Calculated properties

Crystal; Space group; System; Method; Result; measured
BiCdNa; F4̄3m, #216; -; PET-OMAD, quasi-harmonic to first order, at constant pressure (on a structure that the potential relaxed and DFT didn't); C_p at room temperature (MLIP) 75.9 J/(mol K); -
perovskite-type Rh₃YB; Pm3̄m, #221; -; PET-OMAD-S (machine-learned potential); "minimum optical phonon frequency ω_min at the Γ point (imaginary modes negative) 122.1 cm-1; average linear thermal expansion coefficient at room temperature 7.509 10⁻⁶/K; average Grüneisen parameter at room temperature 1.665; constant-pressure heat capacity (Cp) at room temperature 110.00 J/(mol K); S_298.15 145.05 J/(mol K)"; -
hcp Ti; -; at p = 15 GPa; DFT (PBEsol); "minimum optical phonon frequency ω_min at the Γ point (imaginary modes negative) 113.8 cm-1; average Grüneisen parameter at room temperature 0.717; constant-pressure heat capacity (Cp) at room temperature 23.67 J/(mol K); S_298.15 29.43 J/(mol K)"; "Ti (P63/mmc) at ambient pressure: Grüneisen parameter = 1.09, heat capacity = 25.02 J/(mol K) (298.15 K); Ti (α, P63/mmc) at ambient pressure: standard entropy = 7.24 cal/(mol K) (298 K)"
NaCl-type BaS; -; -; DFT (PBEsol); "average linear thermal expansion coefficient at room temperature 12.93 10⁻⁶/K; average Grüneisen parameter at room temperature 1.437; constant-pressure heat capacity (Cp) at room temperature 48.86 J/(mol K); S_298.15 78.84 J/(mol K)"; linear thermal expansion coefficient = 12 10⁻⁶/K (cubic, 298 to 1273 K), heat capacity = 49.4 J/(mol K) (298.15 K), standard entropy = 78.2 J/(mol K) (cubic, 298 K)
L12 Ir₃Hf; -; -; DFT (PBEsol); "minimum optical phonon frequency ω_min at the Γ point (imaginary modes negative) 135.0 cm-1; average linear thermal expansion coefficient at room temperature 6.455 10⁻⁶/K; average Grüneisen parameter at room temperature 2.215; constant-pressure heat capacity (Cp) at room temperature 99.08 J/(mol K); S_298.15 144.24 J/(mol K)"; -
face-centered cubic Li; -; -; PET-OMAD-S (machine-learned potential); "average linear thermal expansion coefficient at room temperature 36.55 10⁻⁶/K; average Grüneisen parameter at room temperature 0.793; constant-pressure heat capacity (Cp) at room temperature 23.19 J/(mol K); S_298.15 26.43 J/(mol K)"; "Li (Im-3m): linear thermal expansion coefficient = 46 10⁻⁶/K (298 K, CRC Handbook value), Grüneisen parameter = 0.9 (298 K), standard entropy = 28 J/(mol K) (298.2 K, heat capacity integration); Li (bcc, Im-3m): heat capacity = 25 J/(mol K)"
HfTiO4; P2/c; -; PET-OMAD, quasi-harmonic to first order, at constant pressure (on a structure that the potential relaxed and DFT didn't); C_p at room temperature (MLIP) 114.0 J/(mol K); -
Ac₂HAsO₂; Imm2, #44; -; r²SCAN, harmonic; "ratio of the frequencies just above and just below the lowest phonon gap in r2SCAN (1 for a gapless spectrum) 3.67; ZPVE (r²SCAN) 57.9 meV/atom; r²SCAN-calculated S_vib at 298 K 181.8 J/(mol K); harmonic vibrational heat capacity at 298 K calculated with r2SCAN 126.0 J/(mol K)"; -
HgZn2S2Te; P3m1; -; DFT (PBEsol); "minimum optical phonon frequency ω_min at the Γ point (imaginary modes negative) 30.21 cm-1; average linear thermal expansion coefficient at room temperature 6.163 10⁻⁶/K; average Grüneisen parameter at room temperature 0.685; constant-pressure heat capacity (Cp) at room temperature 141.36 J/(mol K); S_298.15 231.72 J/(mol K)"; -
ordered Mg₀.₅Cd₀.₅Te; P3m1, #156; -; PET-OMAD-S (machine-learned potential); S_298.15 87.08 J/(mol K); -
VNiS₂; P2/c, #13; double counting: fixed, kelvin: 600; PBEsol+DMFT at 600 K with a fixed double counting; "magnetic-ion PDOS normalized to the total DOS at the poorer DMFT gap edge (0 when the gap is absent or determined by a wide band) 0.0 %; electronic heat capacity coefficient by DMFT 34.8 mJ/(mol K²)"; -
rock-salt CaSe; -; -; DFT (PBEsol); "average linear thermal expansion coefficient at room temperature 14.62 10⁻⁶/K; average Grüneisen parameter at room temperature 1.466; constant-pressure heat capacity (Cp) at room temperature 48.48 J/(mol K); S_298.15 69.86 J/(mol K)"; heat capacity = 11.5 cal/(mol K) (298.15 K), standard entropy = 67 J/(mol K) (B1, 298.15 K)